{"formula": "NbV2Al2", "sg": "C2/m", "xc": "r2SCAN", "Re(ε) at 633 nm": 1.7, "imaginary permittivity ε″ at 633 nm": 23}
{"formula": "SrInAlTe4", "sg": "P4/nbm, #125", "case": "mobile electrons", "xc": "HSE06+SOC", "S at carrier concentration 1e+18 cm⁻³ and T = 300 K [μV/K]": -322, "S at carrier concentration 1e+19 cm⁻³ and T = 300 K [μV/K]": -143, "S at carrier concentration 1e+20 cm⁻³ and T = 300 K [μV/K]": -50}
{"formula": "Ag2Al2SeS3", "sg": "C2", "case": "F on S's site, site 4c at 0.25 0.27 0.7, in the growth that favours it most", "xc": "r²SCAN with HSE06 band edges", "E_form at the VBM (q = +1) [eV]": 0.09, "E_form at the VBM (q = -1) [eV]": 4.29}
{"formula": "Ce(OH)2Cl", "sg": "P21/m, #11", "xc": "r²SCAN+U", "spontaneous magnetization [T]": 0.15}
{"formula": "NiRhAs", "sg": "Pnma", "xc": "r2SCAN", "Re(ε) at 633 nm": 3.4, "imaginary permittivity ε″ at 633 nm": 21}
{"formula": "ZrNb3Mn8(101) surface", "sg": "P-4m2, #115", "xc": "r2SCAN", "surface energy per unit area [J/m^2]": 2.16}
{"formula": "La2MgAu4Sn", "sg": "P-3m1", "xc": "r2SCAN", "Im ε_inter at ħω = 3 eV": 9.4, "Im ε_inter at ħω = 5 eV": 7.3}
{"formula": "amorphous Ga0.6Pr0.4O0.91N0.39/GaN insulator-semiconductor interface", "xc": "r2SCAN", "remark": "a learned potential made the glass", "density of the insulating layer [g/cc]": 5.769, "optical dielectric constant of the insulator": 4.385}
{"formula": "MgTeO4(010) surface", "sg": "P2/c, #13", "case": "2 O termination above Mg", "xc": "r2SCAN", "calculated band gap energy at the crystal face [eV]": 2.50}
{"formula": "MoSe2/BiTeBr vdW heterojunction", "xc": "r²SCAN+rVV10", "remark": "unreliable, as it has next to no gap", "interlayer binding energy per unit area [meV/Å^2]": 12.61, "separation between the two sheets [angstrom]": 3.495}
{"formula": "Mg2AlSbO6", "sg": "R3, #146", "xc": "r2SCAN", "O 2p electron count per atom (filled states)": 5.2, "O 2p-band center vs. VBM (occupied states) [eV]": -1.99}
{"formula": "amorphous Sc0.6Si0.4O1.03N0.44/SiGe3 insulator-semiconductor interface", "xc": "r²SCAN with hybrid band edges", "remark": "a learned potential made the glass; this method failed its lab check", "conduction-band offset (Sc0.6Si0.4O1.03N0.44 minus SiGe3) [eV]": 2.571, "valence-band offset (SiGe3 minus Sc0.6Si0.4O1.03N0.44) [eV]": 1.90}
{"formula": "LaNi9Ge4", "sg": "I4/mcm", "xc": "r2SCAN", "ρ × λ (worst axis) [×10⁻¹⁶ Ω m²]": 17.7}
{"formula": "Y2Te3", "sg": "R-3, #148", "xc": "r²SCAN+rVV10", "ΔE_hull [meV/atom]": 24, "E_coh per atom [eV per atom]": 4.90, "density [g/cc]": 5.24, "energy of formation including the spin-orbit interaction [eV per atom]": -1.651}
{"formula": "RbCuIrCl6", "sg": "C2, #5", "xc": "r²SCAN+rVV10", "electric field gradient (EFG) Vzz at rubidium nuclei [×10²¹ V/m²]": -4.41, "ηQ(Rb)": 0.00, "magnitude of CQ(Rb) [MHz]": 14.2, "highest pure quadrupole resonance frequency of rubidium [MHz]": 7.12, "electric field gradient (EFG) Vzz at copper nuclei [×10²¹ V/m²]": -16.5, "ηQ(Cu)": 0.03}
{"formula": "Sc6MgPd5", "sg": "Immm, #71", "xc": "r2SCAN", "unscreened intraband plasma energy [eV]": 4.20, "smallest principal value of unscreened ħω_p [eV]": 3.43, "energy of the lowest plasmon mode [eV]": 11.91, "LSPR quality factor −ε′/ε″ (λ = 633 nm)": 0.53, "opaque-surface solar absorptance α_sol [%]": 40, "T_lum (film thickness 10 nm) [%]": 52}
{"formula": "Al2SnO4F2", "sg": "Pnma, #62", "case": "calculated at 600 K", "xc": "r2SCAN", "wavenumber below which vibrational modes carry 50% of the heat current [cm^-1]": 73, "wavenumber below which vibrational modes carry 90% of the heat current [cm^-1]": 313}
{"formula": "Mn3N2", "sg": "I4/mmm, #139", "case": "under biaxial strain of +2% in the (001) plane", "xc": "r²SCAN+SOC", "remark": "not the ground state", "DOS within ~0.2 eV of EF [states/eV per atom]": 0.515, "largest on-site spin moment [μB]": 3.140, "max. abs. orbital moment on a single atom [μB]": 0.009, "lab value": "unstrained Mn3N2 (I4/mmm): ordered moment 3.4 μB (for Mn, 11 K, neutron powder diffraction)"}
{"formula": "EuCdGeS4", "sg": "Ama2, #40", "xc": "AM05", "remark": "in its own antiferromagnetic order", "net magnetic moment μ [Bohr magnetons per atom]": 0.00}
{"formula": "Ba4IrO6", "sg": "R-3c, #167", "xc": "r²SCAN and HSE06", "optical dielectric constant": 4.37, "ionic dielectric constant": 14.0, "RI": 2.09, "birefringence": 0.059, "sub-bandgap reflectance": 0.125, "electronic contribution to the polarizability [Å³ per formula unit]": 24.2}
{"formula": "AlW2MoO8", "sg": "P2/c, #13", "xc": "r²SCAN+U", "ΔE_hull [meV/atom]": 66, "density [g/cc]": 7.91}
{"formula": "Pnma NdScO3(100) on R-3m SrCN2(01-12)", "xc": "r²SCAN+rVV10 with HSE06 band edges", "remark": "4f levels left out", "valence-band offset (NdScO3 minus SrCN2) [eV]": -1.42, "conduction-band offset (NdScO3 minus SrCN2) [eV]": 0.29}
{"formula": "Ba2AcUO6", "sg": "P21/c, #14", "xc": "r²SCAN+U shifted to the HSE06 gap", "E_onset (direct absorption, α = 1/μm) [eV]": 5.49, "calculated E_onset − Eg [eV]": 1.60, "E_onset (direct absorption, α = 10/μm) [eV]": 5.74, "589 nm absorption coefficient due to k-conserving transitions [per μm]": 0.00, "ideal solar conversion efficiency of a 0.5 micron thick PV cell without phonon-assisted absorption [%]": 0.0}
{"formula": "Ba2In2BrF3", "sg": "Cmcm, #63", "xc": "r2SCAN", "calculated energy band gap [eV]": 0.00}
{"formula": "RuPtAgAl", "sg": "F-43m, #216", "xc": "PET-OMat-S (machine-learned potential)", "mean atomic volume [Å^3/atom]": 15.4}
{"formula": "Y2Sc2Ge2C", "sg": "I4/mmm, #139", "xc": "r2SCAN", "ρ × λ (worst axis) [×10⁻¹⁶ Ω m²]": 264}
{"formula": "Hf2MoTl", "sg": "P4/mmm, #123", "xc": "r2SCAN", "ΔHf [eV per atom]": -0.13}
{"formula": "BaNpO4(OH)·H2O", "sg": "P-1, #2", "xc": "r²SCAN shifted to the HSE06 gap+SOC", "E_onset (direct absorption, α = 1/μm) [eV]": 3.80, "calculated E_onset − Eg [eV]": 0.55, "E_onset (direct absorption, α = 10/μm) [eV]": 4.73, "589 nm absorption coefficient due to k-conserving transitions [per μm]": 0.00, "ideal solar conversion efficiency of a 0.5 micron thick PV cell without phonon-assisted absorption [%]": 1.2}
{"formula": "Sr3Ca3GeO8", "sg": "C2/m", "case": "+3% biaxial strain in the (001) plane", "xc": "r2SCAN", "lowest zone-centre optic mode frequency (negative when imaginary) [cm^-1]": 62.51, "direction-averaged optical dielectric constant": 3.405, "long-wavelength index of refraction (isotropic average)": 1.845}
{"formula": "Rb3Mn2SnCl9", "sg": "P-3m1, #164", "xc": "HSE06", "magnitude of the largest Mn magnetic moment within atomic spheres [μB]": 4.45}
{"formula": "NaAuSiH6", "sg": "P1, #1", "xc": "r²SCAN+rVV10", "mean atomic volume [Å^3/atom]": 14.2}
{"formula": "CaLaAgIn", "sg": "F-43m, #216", "xc": "r2SCAN", "CIELAB lightness": 82, "redness (a*)": -8, "CIE b*": 5, "C* (CIELAB color)": 10}